Crystal, Symmetry, Case, Method, Remark, Volume [Å3/atom], measured
YRu, "P6_3/mmc, no. 194", -, DFT-LDA, -, 21.8, -
Pt8NiPd, "P4/m, no. 83", under biaxial strain of -0.8% in the (001) plane, HSEsol, doubtful, 14.5, -
tetragonal Nb5Ge3, -, -, HSE06+D3, -, 15.8, -
Ti4Mn3Rh, P4/mmm, -4.5% uniaxial strain along [110], r²SCAN, -, 13.2, -
Ti3SnO, "Pm-3m, no. 221", -, r²SCAN, -, 14.9, -
LiMg, "Fd-3m, no. 227", -, r²SCAN, -, 21.1, -
CoPd, "Pmma, no. 51", -, r²SCAN, -, 13.2, -
Ba2CaNbSe6, "C2/m, no. 12", -, r²SCAN, -, 29.2, -
Ba2IrPtSe6, Fm-3m, -, LAK, -, 26.9, -
tetragonal YNbO4, -, -, GGA-PBEsol, -, 12.1, YNbO4 (C2/c): volume = 12.22 Å³/atom (diffraction)
Co2PtPdCuSi, "P-4m2, no. 115", "superlattice, 2/2 stacking", MACE-MPA-0 (machine-learned potential), -, 14.6, -
Ba2Ca2IBr7, "Cm, no. 8", -, HSE06+D3(BJ), -, 36.7, -